First-principles data

With HSE06+D3(BJ), we obtain for niobium oxytriiodide (NbOI3) (C2/m, No. 12) a heat of formation of -1.37 eV per atom.

Calculations on YGa2 (P6/mmm, No. 191) with r2SCAN meta-GGA yield a heat of formation of -0.77 eV per atom. Experimentally, it has a formation enthalpy of -204 kJ/mol (by direct synthesis calorimetry).

With r2SCAN meta-GGA, we obtain for Pt3As2 (C2/c, No. 15) a heat of formation of -0.32 eV per atom.

Calculations on double perovskite Ba2CoReO6 with r2SCAN+U yield a heat of formation of -2.43 eV per atom.

With r2SCAN+rVV10, we obtain for Ti3AlTe6 (R-3, No. 148) (remark: doubtful: it includes the strain energy of another functional's geometry) a heat of formation of -0.70 eV per atom.

With DFT (PBEsol), we obtain for Nb2Ti2MoWCo2 (P4mm, No. 99) (1 + 1 superlattice) a heat of formation of -0.15 eV per atom.

Calculations on LaCoAg (C2/m, No. 12) with r2SCAN meta-GGA yield a heat of formation of -0.04 eV per atom.

With r2SCANh, we obtain for cesium carbonate (Cs2CO3) (P2_1/c, No. 14) a heat of formation of -1.88 eV per atom. In the lab, it shows a formation enthalpy of -1119 kJ/mol (298 K).

With r2SCAN meta-GGA, we obtain for ErMn6Sn6 (P6/mmm, No. 191) a heat of formation of -0.18 eV per atom.

Calculations on NbV2Al (Fm-3m, No. 225) with r2SCAN meta-GGA yield a heat of formation of -0.34 eV per atom.

Calculations on Zr3Zn2Al (Cmmm, No. 65) with r2SCAN meta-GGA yield a heat of formation of -0.33 eV per atom.

With DFT (PBEsol), we obtain for V2PdCu (P4/mmm) a heat of formation of -0.03 eV per atom.

With r2SCAN+U, we obtain for Ag3Cr7O12 (P6_3/mcm, No. 193) a heat of formation of -1.93 eV per atom.

Calculations on Rb3Cd2F7 (I4/mmm) with r2SCAN meta-GGA yield a heat of formation of -2.74 eV per atom.

With DFT (PBEsol), we obtain for discandium carbide (Sc2C) (R-3m, No. 166) a heat of formation of -0.49 eV per atom.

With BEEF-vdW, we obtain for SrAg2Zn2 (P4/nmm, No. 129) (remark: doubtful: it includes the strain energy of another functional's geometry) a heat of formation of -0.20 eV per atom.